{"compound": "Ba₂Sr₃As₄", "space_group": "P2₁/c", "method": "r2SCAN+rVV10", "V/N [Å³ per atom]": 31}
{"compound": "AuRhGe2S6", "space_group": "C2/c", "method": "r2SCAN+rVV10", "V/N [Å³ per atom]": 21}
{"compound": "LaCo₂Zn₂", "space_group": "I4/mmm", "method": "MACE-MPA-0 (machine-learned potential)", "V/N [Å³ per atom]": 17}
{"compound": "NiAl", "space_group": "P6₃/mmc", "method": "DFT-PBEsol", "V/N [Å³ per atom]": 14, "experiment": "NiAl (Pm-3m): volume = 11.96 Å³/atom (diffraction)"}
{"compound": "WTiIr₂O₈", "space_group": "Cmm2", "system": "+1% biaxial strain in the (100) plane", "method": "PET-OMat-S (machine-learned potential)", "V/N [Å³ per atom]": 11}
{"compound": "In3VO7", "space_group": "Cmcm", "method": "DFT (r2SCAN)", "V/N [Å³ per atom]": 12}
{"compound": "YZrCu₂Al₂", "space_group": "P6̄m2", "method": "r2SCAN+SOC", "V/N [Å³ per atom]": 18}
{"compound": "LiPd₄O₅", "space_group": "Pmmm", "method": "DFT (r2SCAN)", "V/N [Å³ per atom]": 12}